According to r2SCAN, delafossite CoO₂Pd (space group R3̄m) has a room-temperature resistivity of 5 μΩ-cm. As measured, CoO2Pd (R-3m) has a resistivity of 3.05 μΩ cm (in the basal plane, 295 K, ion-beam-patterned bars). At the r2SCAN level, Ni2ZnAl (space group P4/mmm) shows a room-temperature resistivity of 8 μΩ-cm. According to PBEsol + spin-orbit coupling, AuLaSb₂ (space group P4/nmm) has a room-temperature resistivity of 40 μΩ-cm. According to PBEsol, IrPd3Cu4 (space group P4/mmm) has a room-temperature resistivity of 13 μΩ-cm. At the r2SCAN level, AlAu₅ (space group P4/mmm) (cell parameters taken from Pt₅Al) shows a room-temperature resistivity of 4 μΩ-cm. At the PBEsol + spin-orbit coupling level, fluorite-type PtAl2 (space group Fm-3m) shows a room-temperature resistivity of 8 μΩ-cm. At the r2SCAN level, ErHgPd (space group P6̄2m) shows a room-temperature resistivity of 47 μΩ-cm. At the r2SCAN level, Zr2AlC (space group R-3m) shows a room-temperature resistivity of 24 μΩ-cm.